First-principles data

## SrAl₂Se₄ (Cccm)
an estimate of Eu²⁺'s light (r²SCAN+U ΔSCF and a learned potential's force constants) results
estimated Stokes shift of divalent europium luminescence: 0.12 eV
estimated Eu²⁺ emission bandwidth at 300 K: 136 meV

## Rb₆Ba₃P₄S₁₆ (P4̄2m), site: Ba1
an estimate of Eu²⁺'s light (r²SCAN+U ΔSCF and a learned potential's force constants) results
estimated Stokes shift of divalent europium luminescence: 0.26 eV
estimated Eu²⁺ emission bandwidth at 300 K: 200 meV